Computed values

Within MS2, inverse Heusler Fe2CoGa is found to have a volume of 11.4 Å³/atom. In the lab, Fe2CoGa (Fm-3m) shows a volume of 11.99 Å³/atom (diffraction).
Mg5CdS6 (space group C2/m, no. 12) was studied in r2SCAN, where its shear modulus equals 52.7 GPa, its Young's modulus equals 130 GPa, its Poisson ratio equals 0.23, its density equals 3.26 g/cm³, its hydrostatic bulk modulus equals 80.1 GPa and its universal anisotropy index equals 0.01.
Within r2SCAN, Sr2PdPt (space group P4/mmm, no. 123) is found to have a volume of 25.0 Å³/atom.
C4H4CaO6 (space group C2/c, no. 15) was studied in r²SCAN+rVV10 shifted to the HSE06 gap, where its refractive index at 589 nm (at 60° from a) equals 1.60, its refractive index at 589 nm (along b) equals 1.66 and its refractive index at 589 nm (at 28° from c) equals 1.72.
Within WC, Zr6IrPd (space group I4/mmm, no. 139) (at the lattice parameters of Ti6IrPd) is found to have a density of states within about 0.2 eV of the Fermi level of 0.712 states/eV per atom.
Im-3m Mo(110) with a F-43m BN(110) overlayer was studied in r²SCAN+rVV10 (remark: this method missed its lab check), where its static permittivity of the film's bulk crystal along the normal equals 6.94 and its electronic permittivity of the film's bulk crystal along the normal equals 4.47.
Ti2W3As4 (space group Cm) was studied in r2SCAN, where its colour CIELAB (L*) equals 75, its colour CIELAB (a*) equals 2, its colour CIELAB (b*) equals 2 and its colour CIELAB (C*) equals 3.
Within r2SCAN, Sc2Ni6B (space group Fm-3m, no. 225) (remark: the magnetic order is undecided) is found to have a largest atomic moment of 0.15 μB, a magnetisation of 0.09 T, a size of the spin polarisation at Fermi level of 50 % and a lead of parallel spins over the best other order of 3 meV per magnetic atom.
Pd3Se4 (space group R-3m) was studied in r²SCAN+rVV10, where its mean Bader charge (Pd) equals 0.15 e and its mean Bader charge (Se) equals -0.12 e.
SrAl2P2 (space group R-3m) was studied in OFR2, where its energy of formation equals -0.80 eV/atom.
Within PBEsol, Sr2AuO2Cl (space group R-3m, no. 166) (at the lattice parameters of Sr2AuO2Br) is found to have a lowest optical phonon at the zone centre (negative if imaginary) of 48.24 cm⁻¹, a mean electronic relative permittivity of 3.745, a long-wavelength refractive index (mean over directions) of 1.935 and a birefringence (extraordinary less ordinary index) of -0.030.
Ca3Au4 (space group R-3, no. 148) was studied in r²SCAN+rVV10, where its energy of formation equals -0.79 eV/atom.
Within r2SCAN, Sm2O2Se (space group P-3m1, no. 164) is found to have an elastic constant (C11) of 188 GPa, an elastic constant (C12) of 81.8 GPa, an elastic constant (C13) of 72.4 GPa, an elastic constant (C33) of 193 GPa, an elastic constant (C44) of 72.5 GPa and an elastic constant (C14) of -1.8 GPa.
Within r²SCAN+rVV10, Pna21 MgSiN2(100) with an I4/mcm W5Si3(100) overlayer, coincidence cell 2 is found to have a shortest distance across of 1.85 Å and an interface dipole of 0.613 eV.
Zr2InSb3 (space group P-4m2, no. 115) was studied in r2SCAN, where its plasma frequency equals 3.71 eV, its rms Fermi velocity equals 6.14 ×10⁵ m/s, its resistivity times mean free path equals 23.2 ×10⁻¹⁶ Ω m², its lowest plasma frequency equals 1.86 eV, its highest plasma frequency equals 4.35 eV and its resistivity times mean free path along best axis equals 17.0 ×10⁻¹⁶ Ω m².
Li5CaLaTe2 (space group P4/nmm, no. 129) was studied in r2SCAN, where its contrast of the reflectance between polarisations at 800 nm equals 5 points.